Computed values

r2SCAN+D3(BJ)-ATM+SOC run on AgAuCu₃In (space group P3m1, No. 156) finished: cell volume per atom = 15 Å³ per atom
r2SCAN meta-GGA run on Mg2TaNi3Bi3 (space group Cc) finished: cell volume per atom = 19 Å³ per atom
r2SCAN meta-GGA run on ZrTiMoIr (space group F-43m) finished: cell volume per atom = 16 Å³ per atom
WC run on Ta2V2CN (space group P3m1) finished: cell volume per atom = 12 Å³ per atom
DFT (PBEsol) run on ordered BaZn₀.₅Cd₀.₅ (space group Imm2, No. 44) finished: cell volume per atom = 32 Å³ per atom
r2SCAN meta-GGA run on Au₄Pd₄Zr (space group I4/mmm, No. 139) finished: cell volume per atom = 17 Å³ per atom
HSE06 hybrid DFT run on Pd₂PtYb (space group P4/mmm, No. 123), -0.8% biaxial strain in the (001) plane finished: cell volume per atom = 17 Å³ per atom
HSE06 hybrid DFT run on cubic B₁₂Sc finished: cell volume per atom = 8 Å³ per atom; vs experimental value: volume 7.80 Å³/atom (diffraction)
B3LYP run on Al₃Pd₂Sm (space group P6/mmm, No. 191) finished: cell volume per atom = 18 Å³ per atom; vs experimental value: volume 17.76 Å³/atom (diffraction)
HSE06+D3 run on C5H5Cl3Zr (space group P21/m), at 1.5 GPa finished: cell volume per atom = 14 Å³ per atom
r2SCAN+rVV10 run on Bi₆I₁₂PbPt (space group R3̄, No. 148) finished: cell volume per atom = 40 Å³ per atom
r2SCAN meta-GGA run on TaNi2P (space group Pnma) finished: cell volume per atom = 12 Å³ per atom
r2SCAN+rVV10 run on O₂SrTl₂ (space group R3̄m, No. 166) finished: cell volume per atom = 20 Å³ per atom
r2SCAN meta-GGA run on inverse spinel FeNi₂S₄ (space group Imma, No. 74) finished: cell volume per atom = 15 Å³ per atom; vs experimental value: FeNi2S4 (Fd-3m): volume 15.14 Å³/atom (diffraction)
DFT (PBEsol) run on Ni₆TaV (space group Pmm2, No. 25) finished: cell volume per atom = 11 Å³ per atom
rSCAN run on AlB₂N₃ (space group P3m1, No. 156) finished: cell volume per atom = 7 Å³ per atom